First-principles data

GdBrCl in R3m; r2SCAN+rVV10; computed excess of a free layer's least direct gap over its band gap: 0.78 eV; depth of a free layer's highest filled level below the vacuum's: 4.52 eV; step in the vacuum level across a free layer: 0.09 eV; computed excess of a free layer's band gap over the crystal's: 0.30 eV; net moment of a free layer: 64.1 μB per nm²
LaBS3 in Pna21; r2SCAN+rVV10; density: 3.91 g/cm³; energy above competing phases: -61 meV/atom; cohesive energy: 5.52 eV/atom
cristobalite-type BAsO4 in I-4, +1% biaxial strain in the (001) plane; PBE+D3(BJ); energy relative to the unstrained cell: 0.301 meV/atom; mean in-plane stress, positive in tension: 0.636 GPa
SrMg6Cd2 in P4/mmm; r2SCAN; volume: 25.1 Å³ per atom
Zr2Ir3Si in R-3m; r2SCAN; volume: 16.2 Å³ per atom
cesium niobium nitride CsNbN₂ in I4̄2d, no. 122; HSE06; computed band gap: 2.63 eV
Mg3As2 in R-3c; r2SCAN; density: 3.28 g/cm³; cohesive energy: 2.90 eV/atom; vs experiment: Mg3As2 (Mn2O3 type, Ia-3): density 3.148 g/cm³
PdSn3 in Cmce; r2SCAN; volume: 23.0 Å³ per atom; vs experiment: volume 22.45 Å³/atom (diffraction)
LiNiP3O9 in R3; r2SCAN+U (remark: the magnetic order is undecided); magnetic moment: 0.14 μB per atom
CdSrSbF in P4/nmm, no. 129, (100) surface plane, film 8.9 angstroms in thickness; PBE+D3(BJ); computed smallest direct gap: 0.560 eV
nitratine (NaNO3) in R-3c, at 7.5 GPa; PBEsol (remark: doubtful); electron effective mass: 2.72 electron masses
Pd2PtCo3O6 in C2/m, +1.5% biaxial strain in the (010) plane; r2SCAN; density of states within about 0.4 eV of the Fermi level: 0.181 states/eV per atom; energy relative to the unstrained cell: 7.138 meV/atom; mean in-plane stress, positive in tension: 7.413 GPa
rock-salt scandium monobismuthide; PBEsol; density of states within about 0.2 eV of the Fermi level: 0.198 states/eV per atom; mean Fermi velocity: 6.413 10⁵ m/s; shear modulus (Hill average): 33.80 GPa; Young's modulus (Hill average): 86.45 GPa; elastic constant C11: 150.5 GPa; elastic constant C12: 22.42 GPa
zinc-blende carborundum; LDA; electron effective mass: 0.29 electron masses; vs experiment: electron mass 0.31 m_e (zincblende)
HfTiN2 in P4/mmm, 1 + 1 superlattice; PBEsol (remark: doubtful); resistivity from phonons at 300 K (in the basal plane): 20.59 μΩ cm; resistivity from phonons at 300 K (along c): 16.80 μΩ cm; electron-phonon coupling constant λ: 0.877
calcium copper sulfide CaCu₂S₂ in P3̄m1, no. 164; HSE06; computed band gap: 2.42 eV
cesium copper tin sulfide Cs₂Cu₂SnS₄ in Fddd, no. 70; r2SCAN; density: 3.95 g/cm³; energy above competing phases: 8 meV/atom; cohesive energy: 3.54 eV/atom
CsCl-type caesium auride in Pm3̄m, no. 221, -2.4% uniaxial deformation along [001]; HSE06@PBE; computed band gap: 1.20 eV; vs experiment: unstrained CsAu (Pm-3m): optical gap 2.6 eV (optical absorption)
CaGaSn intermetallic in P6₃/mmc, no. 194; r2SCAN+rVV10; density: 5.02 g/cm³; energy above competing phases: -24 meV/atom; cohesive energy: 3.52 eV/atom; states at Fermi level: 0.11 per eV per atom
dihafnium sulfide in P6₃/mmc, no. 194; r2SCAN; volume: 19.4 Å³ per atom
stishovite (silicon(IV) oxide); r2SCAN+D4; density: 4.30 g/cm³; energy above competing phases: 107 meV/atom; vs experiment: density 4.3 g/cm³ (stishovite)
calcium subnitride in R3̄m, no. 166, +1.5% (0001) biaxial strain, out-of-plane dimension fixed; PBEsol; density of states within about 0.2 eV of the Fermi level: 0.310 states/eV per atom; mean Fermi velocity: 4.488 10⁵ m/s; Drude plasma energy (mean over directions): 2.642 eV; Drude plasma energy (in the basal plane): 3.169 eV; Drude plasma energy (along c): 0.922 eV; resistivity times mean free path, ρλ (mean over directions): 31.98 10⁻¹⁶ Ω m²; vs experiment: unstrained Ca2N (R-3m): plasma energy 2.78 eV (Drude-Lorentz fit to reflectivity)
GdPt₉ intermetallic in Cmmm, no. 65; PBE; volume: 16.5 Å³ per atom
hexagonal La2O2S in P-3m1; PBEsol; lattice constant a: 4.016 Å; lattice constant c: 6.872 Å; density: 5.916 g/cm³; mean distance to the nearest neighbour: 2.520 Å; shortest distance from S to its first shell of neighbours: 3.011 Å; longest distance from S to its first shell of neighbours: 3.011 Å; vs experiment: a = 4.04, c = 6.89 Å (Ce2O2S type), density 5.77 g/cm³
ε-gallium monoselenide, ultrathin sheet, 3-layer stack; PET-OMat-S+D3(BJ) (machine-learned potential); cleavage energy: 0.30 J/m²
TaC2 in P6/mmm; PBEsol; volume: 8.9 Å³ per atom
ZrAu2In in Fm-3m, on the lattice of ZrCu2In; MS2 (remark: doubtful); mean Fermi velocity: 7.686 10⁵ m/s
BiCsSI₂ in P2₁/m, no. 11; r2SCAN; density: 4.95 g/cm³; energy above competing phases: 79 meV/atom; cohesive energy: 2.63 eV/atom
cotunnite strontium difluoride; a fit to the RPA's screening (on r2SCAN's bands); inverse range of the screening: 1.48 Å⁻¹
CaIn₂ intermetallic in P6₃/mmc, no. 194; r2SCAN; share of sunlight that a flat surface absorbs: 41 %; plasmonic quality −ε1/ε2 at 555 nm: 0.00; reflectance at 555 nm: 69 %; transmittance of daylight through a film 10 nm thick: 10 %; contrast of the reflectance between polarisations at 555 nm: 9 points
sodium trichlorostannate in R3c, no. 161; PBEsol; formation energy: -1.37 eV per atom
TiAgCuAl in P4mm; r2SCAN; formation energy: -0.16 eV per atom